{"formula": "orthorhombic Ca2SiS4", "sg": "Pnma, orthorhombic", "xc": "first-order quasi-harmonic phonons in HSE06 (with r2SCAN's k-mesh correction)", "coefficient of linear thermal expansion αL at 300 K, averaged over directions (HSE06 hybrid functional) [×10⁻⁶ K⁻¹]": 9.6, "HSE06 average coefficient of linear thermal expansion between 300 and 1000 K [×10⁻⁶ K⁻¹]": 10.4, "HSE06 Grüneisen parameter γ at 300 K": 0.85, "HSE06-calculated thermal pressure slope αV·KT at 300 K [MPa/K]": 1.23, "HSE06 bulk modulus (Reuss average) at 300 K [GPa]": 41.9, "constant-pressure heat capacity Cp at 300 K (HSE06) [J/(mol K)]": 154.0}
{"formula": "tetragonal Pt4Sr2Ge3As", "sg": "P-4m2, tetragonal", "xc": "DFT-r2SCAN", "energy above hull (E_hull) [meV atom⁻¹]": 26, "cohesive energy Ec [eV atom⁻¹]": 4.93, "DOS at the Fermi level [per eV per atom]": 0.42, "band-structure Sommerfeld coefficient γ_band [mJ/(mol K²)]": 10.0, "mass per unit volume [g cm⁻³]": 10.46, "energy of formation including the spin-orbit interaction [eV atom⁻¹]": -0.828}
{"formula": "monoclinic Zn2MgTe3", "sg": "Cc, monoclinic", "xc": "r2SCAN+rVV10", "S_vib(50 K) [J/(mol K)]": 40.2, "S_vib(100 K) [J/(mol K)]": 98.4, "S_vib(200 K) [J/(mol K)]": 183.6, "S_vib(298 K) [J/(mol K)]": 239.4, "S_vib(600 K) [J/(mol K)]": 341.4, "S_vib(1000 K) [J/(mol K)]": 417.0}
{"formula": "monoclinic PuCuLiS3", "sg": "P21/m, monoclinic", "xc": "DFT-r2SCAN", "energy above hull (E_hull) [meV atom⁻¹]": 28, "cohesive energy Ec [eV atom⁻¹]": 4.28, "DOS at the Fermi level [per eV per atom]": 0.35, "band-structure Sommerfeld coefficient γ_band [mJ/(mol K²)]": 4.98, "mass per unit volume [g cm⁻³]": 6.00, "energy of formation including the spin-orbit interaction [eV atom⁻¹]": -1.346}
{"formula": "rhombohedral SnAuGeAs", "sg": "R3m, rhombohedral", "xc": "r2SCAN+rVV10", "energy above hull (E_hull) [meV atom⁻¹]": 126, "cohesive energy Ec [eV atom⁻¹]": 3.57, "DOS at the Fermi level [per eV per atom]": 0.33, "band-structure Sommerfeld coefficient γ_band [mJ/(mol K²)]": 3.16, "mass per unit volume [g cm⁻³]": 7.63, "energy of formation including the spin-orbit interaction [eV atom⁻¹]": 0.026}
{"formula": "hexagonal BeO", "sg": "P63/m, hexagonal", "xc": "DFT-PBEsol", "lowest zone-center optical phonon frequency (negative if imaginary) [cm⁻¹]": 238.2, "isotropically averaged linear thermal expansion coefficient (TEC) at 300 K [×10⁻⁶ K⁻¹]": 3.670, "Gruneisen gamma at 300 K": 0.696, "Cp (300 K) [J/(mol K)]": 26.84, "entropy (298.15 K) [J/(mol K)]": 16.758, "observed": "BeO (P63mc): linear thermal expansion coefficient = 8 10⁻⁶/K (ceramic, sintered substrate), Grüneisen parameter = 1.19 (298 K), heat capacity = 25.6 J/(mol K) (298.15 K, evaluated compilation); BeO (hexagonal, P63mc): standard entropy = 3.37 cal/(mol K)"}
{"formula": "tetragonal In4K", "sg": "I4/mmm, tetragonal", "xc": "DFT-r2SCAN", "energy above hull (E_hull) [meV atom⁻¹]": 0.0, "cohesive energy Ec [eV atom⁻¹]": 2.34, "DOS at the Fermi level [per eV per atom]": 0.24, "band-structure Sommerfeld coefficient γ_band [mJ/(mol K²)]": 2.85, "mass per unit volume [g cm⁻³]": 5.53}
{"formula": "trigonal Co3PdPt2", "sg": "P3m1, trigonal", "xc": "PBEsol+DMFT", "electronic heat capacity coefficient [mJ/(mol K²)]": 123.48}
{"formula": "trigonal AgBa3Sb2O9", "sg": "P-3m1, trigonal", "xc": "DFT-r2SCAN", "energy above hull (E_hull) [meV atom⁻¹]": 24, "cohesive energy Ec [eV atom⁻¹]": 4.72, "DOS at the Fermi level [per eV per atom]": 0.08, "band-structure Sommerfeld coefficient γ_band [mJ/(mol K²)]": 2.9, "mass per unit volume [g cm⁻³]": 6.98, "energy of formation including the spin-orbit interaction [eV atom⁻¹]": -2.076}
{"formula": "Y2MgRh4As3", "sg": "P-4m2", "xc": "DFT-r2SCAN", "energy above hull (E_hull) [meV atom⁻¹]": 65, "cohesive energy Ec [eV atom⁻¹]": 5.00, "DOS at the Fermi level [per eV per atom]": 0.38, "band-structure Sommerfeld coefficient γ_band [mJ/(mol K²)]": 9.0, "mass per unit volume [g cm⁻³]": 7.89}
{"formula": "Tb4Ga13", "sg": "Im-3m", "xc": "r2SCAN, harmonic", "upper edge divided by lower edge of the lowest-frequency gap in the r2SCAN phonon spectrum (set to 1 without a gap)": 1, "zero-point energy (ZPE) calculated with r2SCAN [meV atom⁻¹]": 22.3, "DFT (r2SCAN) vibrational entropy at T = 298 K [J/(mol K)]": 699}
{"formula": "tetragonal GdC2", "xc": "DFT-r2SCAN", "energy above hull (E_hull) [meV atom⁻¹]": 31, "cohesive energy Ec [eV atom⁻¹]": 6.73, "DOS at the Fermi level [per eV per atom]": 0.26, "band-structure Sommerfeld coefficient γ_band [mJ/(mol K²)]": 1.80, "mass per unit volume [g cm⁻³]": 6.93, "observed": "density = 6.939 g/cm³ (X-ray)"}
{"formula": "V4GaSnN2", "sg": "P-6m2", "xc": "DFT-r2SCAN", "energy above hull (E_hull) [meV atom⁻¹]": 89, "cohesive energy Ec [eV atom⁻¹]": 5.05, "DOS at the Fermi level [per eV per atom]": 0.51, "band-structure Sommerfeld coefficient γ_band [mJ/(mol K²)]": 9.52, "mass per unit volume [g cm⁻³]": 6.80, "energy of formation including the spin-orbit interaction [eV atom⁻¹]": -0.756}
{"formula": "beta-MoAg2O4", "xc": "r2SCAN, harmonic, at constant volume", "isochoric heat capacity at 298 K from r2SCAN harmonic lattice dynamics [J/(mol K)]": 142.8, "observed": "heat capacity = 146.2 J/(mol K) (298.15 K, low-temperature calorimetry)"}
{"formula": "tetragonal PtNiSi2", "sg": "P4mm, tetragonal", "xc": "DFT-r2SCAN", "energy above hull (E_hull) [meV atom⁻¹]": 127, "cohesive energy Ec [eV atom⁻¹]": 5.38, "DOS at the Fermi level [per eV per atom]": 0.24, "band-structure Sommerfeld coefficient γ_band [mJ/(mol K²)]": 2.24, "mass per unit volume [g cm⁻³]": 9.86, "energy of formation including the spin-orbit interaction [eV atom⁻¹]": -0.452}
{"formula": "orthorhombic Pd4MgTe", "sg": "Amm2, orthorhombic", "xc": "DFT-r2SCAN", "energy above hull (E_hull) [meV atom⁻¹]": 85, "cohesive energy Ec [eV atom⁻¹]": 3.82, "DOS at the Fermi level [per eV per atom]": 0.38, "band-structure Sommerfeld coefficient γ_band [mJ/(mol K²)]": 5.34, "mass per unit volume [g cm⁻³]": 9.74, "energy of formation including the spin-orbit interaction [eV atom⁻¹]": -0.409}